compound; symmetry; case; theory; remark; result; lab value
GaAl3B2P6; C2; -; DFT (LDA); -; "computed largest gap near E_F 0.759 eV; computed energy of the lowest unoccupied state relative to the highest occupied state 0.759 eV"; -
scandium magnesium silicide (Sc2MgSi2); P4/mbm; (001) slab; DFT-r2SCAN; on the Sc side of (001), next to Sc; "kinetic barrier to dissociative adsorption of CH4 gas with the r2SCAN meta-GGA 0.433 eV; dissociation barrier of adsorbed CH4 (r2SCAN) 0.52 eV; transition-state energy E_TS for dissociative adsorption of CH4 (r²SCAN) 0.43 eV; r2SCAN energy of CH4 fragments coadsorbed on neighboring sites -1.59 eV"; -
Re3S4Br; P21/c; -; r²SCAN shifted to the HSE06 gap; -; "refractive index along the b axis at 589 nm 3.07; n (λ = 589 nm, E nearly ⊥ ab) 3.08; 589 nm refractive index along an indicatrix axis inclined at 5° to a 3.30"; -
lithium gold sulfide (LiAuS); Fddd; -; DFT-r2SCAN; -; "electric field gradient V_zz at Li 0.067 ×10²¹ V/m²; EFG asymmetry parameter η at the Li site 0.99; size of the Li NMR quadrupolar coupling C_Q 0.065 MHz; frequency of the uppermost Li NQR line 0.037 MHz; electric field gradient V_zz at S -8.91 ×10²¹ V/m²; EFG asymmetry parameter η at the S site 0.72"; -
Zr3Ti2Sn3; P63/mcm; -; DFT-r2SCAN; -; "absorption cross section per unit volume of a small sphere in water from 400 to 700 nm 15 μm²/μm³; absorption cross section per unit volume of a small sphere in water from 700 to 1350 nm 4.3 μm²/μm³"; -
B22P3SeS3; P-3m1; -; DFT-r2SCAN; -; ΔE_f -0.3 eV per atom; -
calcium yttrium selenide (CaY2Se3); P-3m1; -; DFT-r2SCAN; metallic, and in good metals electrons carry most of the heat; "bulk modulus divided by modulus of rigidity 1.98; longitudinal wave velocity 4.78 km/s; transverse acoustic velocity 2.63 km/s; mean sound speed 2.93 km/s; Debye temperature θ_D 300 K; minimum lattice contribution to the thermal conductivity 0.66 W/m-K"; -
lanthanum cobalt indium oxide (La2CoInO6); P21/c; -; r²SCAN+U; -; "square root of the per-axis mean-square displacement (MSD) of La at 298 K 0.072 Å; square root of the per-axis mean-square displacement (MSD) of Co at 298 K 0.054 Å; square root of the per-axis mean-square displacement (MSD) of In at 298 K 0.060 Å; square root of the per-axis mean-square displacement (MSD) of O at 298 K 0.083 Å"; -
strontium cyanate (SrC2O2N2); R3c; conduction electrons; HSE06 + spin-orbit coupling; -; "maximum power factor per unit relaxation time (PF/τ) at 300 K 13 ×10¹⁰ W/(m K² s); maximum power factor per unit relaxation time (PF/τ) at 600 K 14 ×10¹⁰ W/(m K² s); maximum power factor per unit relaxation time (PF/τ) at 900 K 17 ×10¹⁰ W/(m K² s)"; -
Ge3Sb2O9; P63/m; Sn on Sb's site; r²SCAN+rVV10 with HSE06 band edges; -; "(0/+) defect level above the top of the valence band 1.03 eV; (0/+) defect level below the bottom of the conduction band 3.44 eV; (-/0) defect level above the top of the valence band 1.81 eV; (-/0) defect level below the bottom of the conduction band 2.66 eV"; -
indium(III) phosphide (InP); -; iron on the indium site (Fe_In); r²SCAN+rVV10 with HSE06 band edges; -; "(-/0) defect level above the top of the valence band 0.92 eV; (-/0) defect level below the bottom of the conduction band 0.49 eV"; InP (F-43m): defect level above the valence band = 0.7 eV (for Fe, deep acceptor), defect level below the conduction band = 0.65 eV (for Fe, deep acceptor, substitutional Fe)
chalcopyrite copper aluminium diselenide; -; -; DFT-r2SCAN; -; "electric field gradient V_zz at Cu 0.76 ×10²¹ V/m²; EFG asymmetry parameter η at the Cu site 0.00; size of the Cu NMR quadrupolar coupling C_Q 4.05 MHz; frequency of the uppermost Cu NQR line 2.02 MHz; electric field gradient V_zz at Al -0.164 ×10²¹ V/m²; EFG asymmetry parameter η at the Al site 0.00"; -
AgSiP; R3m; -; DFT-HSE06; -; "electronic contribution to the dielectric constant 10.7; optical index n 3.27; double refraction 0.165; optical reflectivity at photon energies below E_g 0.283; optical polarizability 11.3 Å³ per formula unit"; -
C14 ScFe2; P63/mmc; -; revTPSS; -; magnetic moment 0.9 μB per atom; net moment = 0.967 μB/atom (at 4.2 K, by magnetometry)
Rh-Pt-Al-Ga compound RhPt2AlGa; Cmmm; -1.2% biaxial strain in the (100) plane; DFT-r2SCAN; -; "maximum distance from Al to its first-shell neighbors 2.580 Å; lattice strain Δd/d_0 of the (100) planes 1.389 %"; -
MgC20N2F28; P-1; (10-1) slab; r²SCAN+rVV10; -; surface energy γ 0.1 J/m2; -